Formula; Symmetry; Case; lab value; Method; Remark; Result
KAuPSe3; #12; +2.4% uniaxial strain along [100]; -; r²SCAN; -; atomic volume 28.1 Å^3/atom
La4Rh3; R-3m; -; -; r²SCAN; -; "plasma frequency ω_p 3.09 eV; RMS Fermi velocity 5.21 ×10⁵ m/s; ρλ 28.6 ×10⁻¹⁶ Ω m²; ħω_p,min 2.65 eV; maximum plasma frequency 3.29 eV; figure of merit ρλ along the optimal transport axis 25.5 ×10⁻¹⁶ Ω m²"
Ca2RhIr3Sb4; P-4m2; -; -; r²SCAN; -; "logarithmic volume derivative of the magnetic moment 6.05; modulus of hydrostatic compression 119 GPa"
Rb2Hg(CO3)2; #12; -; -; r²SCAN; -; atomic volume 16.3 Å^3/atom
CrICl2; #12; -; -; r²SCAN+U+rVV10; -; "AFM ordering temperature (T_N) 35 K; T_MFA 78 K; Θ_CW 76 K; spin-wave bandwidth 24 meV; spin-wave velocity v_sw (maximum) 0.79 km/s; spin-wave velocity along the slowest direction 0.17 km/s"
strontium zinc oxide (Sr2Zn3O5); #71; -; -; r²SCAN + SOC; The undoped crystal's own electrons and holes change the coefficient by 10 μV/K or more up to 10¹⁸ per cm³ at 900 K, and the second set's often at heavier doping and lower temperature too. Those values hang on the gap, and on giving electrons and holes the same relaxation time. r2SCAN usually makes a gap too narrow. HSE06 gives these bands a gap of 2.01 eV; "undoped Seebeck coefficient at 600 K -472 uV/K; undoped Seebeck coefficient at 900 K -317 uV/K"
barium rhodium platinum boride (Ba3Rh6PtB2); #166; -; -; r²SCAN; -; "real relative permittivity (n² − k²) at 633 nm -1.6; Im(ε) at 633 nm 14"
Y-Ru-Cu compound Y4RuCu3; #123; point defect V(Ru) (q = 0), Ru-rich; -; r²SCAN; -; ΔE_f 1.15 eV
radium iron copper arsenide (Ra2FeCu3As4); #132; -; -; r²SCAN; -; calculated E_g 0.00 eV
BaMgO2; Cmcm; Mg vacancy, in the growth that favours it most; -; r²SCAN with HSE06 band edges; -; defect formation enthalpy with the Fermi energy at midgap 0.78 eV
rubidium yttrium indium chloride (RbYIn2Cl6); #146; point defect H(i) (q = 0), 30-atom cell; -; DD-RSH-CAM; -; "calculated ε(lowest unoccupied) − ε(highest occupied) 2.345 eV; total magnetic moment per cell 1 μ_B; largest single-site spin moment (m_max) 0.169 μ_B"
zinc-blende cupric oxide; -; -; CuO (monoclinic (tenorite), C2/c): highest zone-centre phonon 625 cm⁻¹ (powder, 300 K, Raman spectroscopy); GGA-PBEsol; without LO-TO splitting; highest phonon wavenumber at q = 0 (without LO–TO splitting) 330 cm-1